Simulation summary

r2SCAN meta-GGA predicts that monoclinic Ca2 O6 Sb1 Y1 in Pc, no. 7 has a constant-volume heat capacity at 50 K of 28 J/(mol K), a constant-volume heat capacity at 100 K of 80 J/(mol K), a constant-volume heat capacity at 200 K of 157 J/(mol K), a constant-volume heat capacity at 298 K of 195 J/(mol K), a constant-volume heat capacity at 600 K of 233 J/(mol K) and a constant-volume heat capacity at 1000 K of 243 J/(mol K).
r2SCAN meta-GGA predicts that Nb2VAlB8 in P6/mmm has a ΔE_hull of 33 meV/atom, an E_coh per atom of 6.46 eV atom⁻¹, a DOS at the Fermi level of 0.29 per eV per atom, a γ_band of 8.0 mJ/(mol K²) and a D_calc of 5.57 g/cm3.
PBEsol+DMFT gives tetragonal lead copper oxide Pb2CuO4 in I4/mmm, no. 139 an electronic specific heat coefficient of 5.803 mJ/(mol K²).
PBEsol+DMFT gives the (10-10) facet of kotulskite (PdTe) in P6_3/mmc, no. 194 (film 3.6 angstroms in thickness) an electronic specific heat coefficient of 3.506 mJ/(mol K²).
PET-OMat, harmonic, at constant volume, on a structure that the potential relaxed and DFT didn't predicts that monoclinic indium ruthenium oxide InRuO4 in P2_1/c, no. 14 has a MLIP harmonic CV(298 K) of 117.0 J/(mol K).
PBEsol+DMFT gives orthorhombic ordered ScTi3As0.5P1.5 in Amm2, no. 38 an electronic specific heat coefficient of 15.312 mJ/(mol K²).
r2SCAN meta-GGA predicts that monoclinic barium lead osmium oxide Ba2PbOs3O12 in Cm, no. 8 has a ΔE_hull of 44 meV/atom, an E_coh per atom of 5.26 eV atom⁻¹, a DOS at the Fermi level of 0.07 per eV per atom, a γ_band of 3.1 mJ/(mol K²), a D_calc of 7.95 g/cm3 and an E_form (SOC) of -1.620 eV atom⁻¹.
r2SCAN+rVV10 predicts that tetragonal lanthanum yttrium scandium oxide La2YScO in P4/mmm, no. 123 has a ΔE_hull of 41 meV/atom, an E_coh per atom of 5.24 eV atom⁻¹, a DOS at the Fermi level of 0.81 per eV per atom, a γ_band of 9.50 mJ/(mol K²) and a D_calc of 5.59 g/cm3.
r2SCAN, harmonic, at constant volume predicts that cubic ordered BaHf0.5Zr0.5O3 in Fm-3m, no. 225 has a r²SCAN-calculated harmonic lattice heat capacity Cv at 298 K of 104.0 J/(mol K).
PBEsol+DMFT gives GdCoPb5 in P4/mmm (-1% biaxial strain in the (001) plane) an electronic specific heat coefficient of 17.521 mJ/(mol K²).
PBEsol+DMFT predicts that tetragonal strontium copper cobalt silicide Sr2CuCoSi2 in P-4m2, no. 115 has an electronic specific heat coefficient of 14.040 mJ/(mol K²).
r2SCAN+rVV10 gives BiAuO3 in Pnma a vibrational entropy S_vib at T = 50 K of 16.0 J/(mol K), a vibrational entropy S_vib at T = 100 K of 42.5 J/(mol K), a vibrational entropy S_vib at T = 200 K of 89.0 J/(mol K), a vibrational entropy S_vib at T = 298 K of 126.0 J/(mol K), a vibrational entropy S_vib at T = 600 K of 203.0 J/(mol K) and a vibrational entropy S_vib at T = 1000 K of 264.5 J/(mol K).
harmonic phonons in HSE06 (as a correction to r2SCAN's) gives scheelite-type SrCrO4 a lattice vibrational entropy at 298 K from HSE06 harmonic phonons of 133.8 J/(mol K), a heat capacity at 298 K in the harmonic approximation (HSE06) of 109.8 J/(mol K), a HSE06 ratio of the top to the bottom of the first phonon gap (1 if gapless) of 1.49, a highest zone-centre mode wavenumber from HSE06 neglecting LO/TO splitting of 971 1/cm, a frequency of the most unstable phonon mode in HSE06 (negative, or 0 if all modes are stable) of 0 1/cm and a HSE06 frequency of the softest zone-centre optic mode (negative when imaginary) of 92 1/cm. When SrCrO4 (P21/c) is measured, the highest zone-centre phonon is 970 cm⁻¹ (single crystal, Raman spectroscopy).
PBEsol+DMFT predicts that a (111)-oriented film of Mn3Rh intermetallic (film thickness ~8 Å) has an electronic specific heat coefficient of 28.316 mJ/(mol K²).
r2SCAN meta-GGA predicts that orthorhombic Sc2MgRh intermetallic in Immm, no. 71 has a ΔE_hull of 88 meV/atom, an E_coh per atom of 4.27 eV atom⁻¹, a DOS at the Fermi level of 0.50 per eV per atom, a γ_band of 4.68 mJ/(mol K²) and a D_calc of 4.53 g/cm3.
r2SCAN meta-GGA gives Co50W50 metallic glass (remark: a learned potential made the glass; some cells are partly ordered) a S_vib(300 K) of 4.05 k_B per atom and a zero-point energy (ZPE) of 31.5 meV/atom.
r2SCAN meta-GGA gives tetragonal Fe2Ni9Au intermetallic in P4/mmm, no. 123 a ΔE_hull of 35 meV/atom, an E_coh per atom of 4.60 eV atom⁻¹, a DOS at the Fermi level of 0.65 per eV per atom, a γ_band of 18.4 mJ/(mol K²), a D_calc of 10.23 g/cm3 and an E_form (SOC) of -0.059 eV atom⁻¹.
r2SCAN meta-GGA predicts that tetragonal ordered RhIn0.5Ga0.5 in P4/mmm, no. 123 has a ΔE_hull of 69 meV/atom, an E_coh per atom of 4.59 eV atom⁻¹, a DOS at the Fermi level of 0.33 per eV per atom, a γ_band of 1.56 mJ/(mol K²) and a D_calc of 10.75 g/cm3.
PBEsol+DMFT predicts that trigonal Cu2Co7Ni intermetallic in P3m1, no. 156 (20 GPa) has an electronic specific heat coefficient of 94.60 mJ/(mol K²).
r2SCAN meta-GGA gives Ce3In in Pm-3m a ΔE_hull of 0.0 meV/atom, an E_coh per atom of 3.92 eV atom⁻¹, a DOS at the Fermi level of 1.91 per eV per atom, a γ_band of 18.04 mJ/(mol K²) and a D_calc of 7.57 g/cm3. In the lab, it shows a Sommerfeld coefficient of 1520 mJ/(mol K²) (Cu3Au type, approximate, magnetic C/T extrapolated to 0 K, phonons subtracted).
r2SCAN meta-GGA gives luzonite-type In0.25Ga0.75P a constant-volume heat capacity at 50 K of 10.6 J/(mol K), a constant-volume heat capacity at 100 K of 23.2 J/(mol K), a constant-volume heat capacity at 200 K of 38.2 J/(mol K), a constant-volume heat capacity at 298 K of 43.8 J/(mol K), a constant-volume heat capacity at 600 K of 48.2 J/(mol K) and a constant-volume heat capacity at 1000 K of 49.2 J/(mol K).
r2SCAN meta-GGA gives Ni3In with Zn substituted for 2 of the 18 Ni atoms and Sn for 1 of the 6 In atoms a volume change on formation from the elements of -13.41 %, a formation enthalpy of -0.1056 eV/atom and an energy relative to competing phases of 0.0571 eV/atom.
r2SCAN meta-GGA gives trigonal calcium platinum fluoride CaPtF6 in P-31c, no. 163 a constant-volume heat capacity at 50 K of 39.2 J/(mol K), a constant-volume heat capacity at 100 K of 84.8 J/(mol K), a constant-volume heat capacity at 200 K of 138.4 J/(mol K), a constant-volume heat capacity at 298 K of 164.0 J/(mol K), a constant-volume heat capacity at 600 K of 188.8 J/(mol K) and a constant-volume heat capacity at 1000 K of 195.2 J/(mol K).
r2SCAN meta-GGA gives rhombohedral Sc4Pt3Sn intermetallic in R-3m, no. 166 a ΔE_hull of 68 meV/atom, an E_coh per atom of 5.67 eV atom⁻¹, a DOS at the Fermi level of 0.58 per eV per atom, a γ_band of 10.88 mJ/(mol K²), a D_calc of 9.75 g/cm3 and an E_form (SOC) of -1.091 eV atom⁻¹.